We ran r2SCAN on Gd3NiPdAgIn3 (space group P-6) and found that its site moments (Gd) is 7.14 μB, its site moments (Ni) is 0.03 μB, its site moments (Pd) is -0.03 μB and its site moments (Ag) is 0.04 μB.
When Ca3 Ge2 In3 Rh1 (space group No. 189) is calculated with r2SCAN, the bulk modulus is 65 GPa.
When Mg2MnO4 (space group Cmmm) is calculated with r2SCAN+U, the highest phonon frequency is 713 cm-1, the highest longitudinal phonon frequency at gamma is 713 cm-1, the mean phonon frequency is 422 cm-1, the Debye temperature of the mean phonon frequency is 809 K, the widest phonon gap is 0 cm-1 and the zero point energy is 78.4 meV/atom.
We ran HSE06 on AlB2-type NbB2 (space group P6/mmm) and found that its volume is 9.1 Å³ per atom.
We ran AM05 on Ga4 P3 Sb1 (space group No. 121) and found that its formation energy is -0.30 eV per atom.
When HfFeSb (space group P-62m) is calculated with r2SCAN, the states at the Fermi level is 0.42 per eV per atom.
We ran HSE06 with spin–orbit coupling on gamma-magnesium silver antimonide and found that its undoped Seebeck coefficient (300 K) is -1 μV/K, its undoped Seebeck coefficient (600 K) is -1 μV/K and its undoped Seebeck coefficient (900 K) is -1 μV/K.
We ran r2SCAN on Fe1 N1 Zr3 (space group No. 63) and found that its energy of the cheapest swap of two unlike atoms is 3.05 eV.
We ran r2SCAN on Ba4 F1 Fe1 Hf1 Mn1 O11 Ta1 (space group No. 131) and found that its formation energy is -3.07 eV per atom.
We ran r2SCAN on Ca1 Pt1 Sb1 (space group No. 62) and found that its plasma frequency is 3.89 eV, its rms Fermi velocity is 5.59 ×10⁵ m/s, its resistivity times mean free path is 19.3 ×10⁻¹⁶ Ω m², its lowest plasma frequency is 3.19 eV, its highest plasma frequency is 4.71 eV and its resistivity times mean free path along best axis is 12.6 ×10⁻¹⁶ Ω m².
When Ba1 Cd1 F1 Sb1 (space group No. 129) is calculated with r2SCAN, the r2SCAN gap without the coupling is 0.57 eV.
When As1 Ca4 Cs4 P1 Sb2 (space group No. 39) (at 1.5 gigapascals) is calculated with PET-OMAD-S (machine-learned potential), the volume is 35.8 Å³ per atom.
When In1 Mo1 O3 (space group No. 161) is calculated with r2SCAN+U, the volume is 12.5 Å³ per atom.
We ran r2SCAN+rVV10 on a-S-Te-Ge (38 at.% Te and 20 at.% Ge, balance S) (remark: a learned potential made the glass; the alloy has partly unmixed) and found that its harmonic heat capacity (100 K) is 0.206 J/(g K), its harmonic heat capacity (150 K) is 0.250 J/(g K), its harmonic heat capacity (200 K) is 0.275 J/(g K), its harmonic heat capacity (250 K) is 0.290 J/(g K), its harmonic heat capacity (300 K) is 0.300 J/(g K) and its harmonic heat capacity (400 K) is 0.311 J/(g K).
We ran HSE06+BSE on LuAlSi2O7 (space group C2) (remark: doubtful) and found that its binding energy of the lowest direct exciton is 1.460 eV and its refractive index at 589 nm with excitons is 1.849.
When the cubic YSe(100)/tetragonal BaNb₇O₉(001) interface is calculated with r2SCAN+rVV10, the work of separation is 2.01 J/m², the shortest distance across is 2.41 Å and the contact potential is -0.46 eV.
When F on O's site in BaSi4O9 (space group P321) (site 6g at 0.26 0.74 0.68) is calculated with r2SCAN with HSE06 band edges, the emission width at 300 K (hole capture at charge -1) is 0.81 eV.
We ran HSE06 on RbCd2ScBr8 (space group C2/m) and found that its calculated least direct gap is 3.68 eV, its calculated band gap with spin-orbit coupling is 3.44 eV and its calculated least direct gap with spin-orbit coupling is 3.63 eV.
Measurements on BaPuO3 (Pnma) find a formation enthalpy of -3.443 eV per atom (a second-law value, by Knudsen-cell mass spectrometry). We ran r2SCAN+U on cubic barium plutonate and found that its formation energy is -3.34 eV per atom.
When Al4 As2 P1 Sb1 (space group No. 121) (uniaxial strain ∥ [100]: +3%) is calculated with GFN1-xTB (tight binding) (remark: without LO-TO splitting), the highest zone-center phonon frequency is 408 cm⁻¹.
Experimentally, SiC (phase not stated) has a cohesive energy of 6.34 eV per atom. Experimentally, SiC (α (6H), P63mc) has a density of 3.2 g/cm³. We ran r2SCAN on silicon carbide (space group No. 156) and found that its density is 3.18 g/cm³ and its cohesive energy is 6.34 eV/atom.
When Hf1 N4 Sc1 Ti2 (space group No. 10) is calculated with PBEsol, the formation energy is -1.96 eV per atom.
We ran r2SCAN+rVV10 shifted to the HSE06 gap on Cl4 Hg1 U1 (space group No. 15) and found that its calculated onset above band gap is 0.04 eV, its onset of direct absorption at 10 per μm is 2.80 eV, its direct absorption at 589 nm is 5.2 per μm and its efficiency of an ideal solar cell 0.5 μm thick by direct absorption is 28.8 %.
We ran r2SCAN-L on Al4 S2 Se3 (space group No. 12) and found that its volume is 19.6 Å³ per atom.
When Hf3 N2 (space group No. 160) is calculated with r2SCAN, the electrons per atom (filled shells, Hf 5d) is 2.6, the band centre from the Fermi level (filled shells, Hf 5d) is -2.90 eV, the electrons per atom (filled shells, N 2p) is 4.1 and the band centre from the Fermi level (filled shells, N 2p) is -5.32 eV.
We ran PET-OMat-S (machine-learned potential) on Nb2MoRu (space group P4/mmm) and found that its bulk modulus is 220 GPa.
We ran r2SCAN+U on Eu1 Fe1 O7 P2 (space group No. 2) and found that its electron density of states mass is 7.7 m_e, its effective density of conduction states at 300 K is 5.4e+20 per cm³, its distance to the next conduction band of its spin is 0.11 eV, its distance to the conduction bottom of the other spin is 0.52 eV, its hole density of states mass is 47 m_e and its effective density of valence states at 300 K is 8e+21 per cm³.
When Ca3 Rh1 (space group No. 63) is calculated with r2SCAN+rVV10, the colour CIELAB (L*) is 78, the colour CIELAB (a*) is 1, the colour CIELAB (b*) is 4 and the colour CIELAB (C*) is 4.
When F8 Na2 Pu1 Th1 (space group No. 119) is calculated with r2SCAN, the net magnetic moment is 0.50 μB per atom.
In experiments on unstrained AgGaS2 (I-42d), the volume is 21.30 Å³/atom (diffraction). When chalcopyrite AgGaS2 (space group I-42d) (+1% uniaxial strain along [100]) is calculated with WC, the volume is 21.4 Å³ per atom.
We ran HSEsol on Ge1 Pb2 Sn1 (space group No. 25) (at 3 gigapascals) and found that its density of states within about 0.2 eV of the Fermi level is 0.140 states/eV per atom.
When Cr3 Pt3 Ti2 (space group No. 47) is calculated with r2SCAN, the bulk modulus is 178 GPa.